Computed values

Calculations on cubic RuV2Nb in #225 with r2SCAN meta-GGA yield a volume of 14 Å³/atom.

With r2SCAN meta-GGA, we obtain for orthorhombic Pt2Co3Fe3 in #69 (-0.75% (010) biaxial strain) (remark: doubtful: it relaxed to a cell whose proportions differ from the given one's by over 8%) a volume of 13 Å³/atom.

Calculations on CsRbSnI6 in P4/nmm with LAK yield a volume of 46 Å³/atom.

Calculations on BaBiF6 in C2/m with rev-vdW-DF2 (remark: doubtful: it relaxed to a cell whose proportions differ from the given one's by over 8%) yield a volume of 16 Å³/atom.

With DFT (PBEsol), we obtain for orthorhombic AlBNP in #26 a volume of 12 Å³/atom.

Calculations on Mg2CrV3O11 in P-1 with r²SCAN+U yield a volume of 12 Å³/atom.

Calculations on orthorhombic Al2BeSeS3 in #62 with HSE06+D3 yield a volume of 19 Å³/atom.

In the lab, SiS2 (I-42d) shows a volume of 21.34 Å³/atom (diffraction). Calculations on CdI2-type SiS2 with r²SCAN+rVV10 yield a volume of 18 Å³/atom.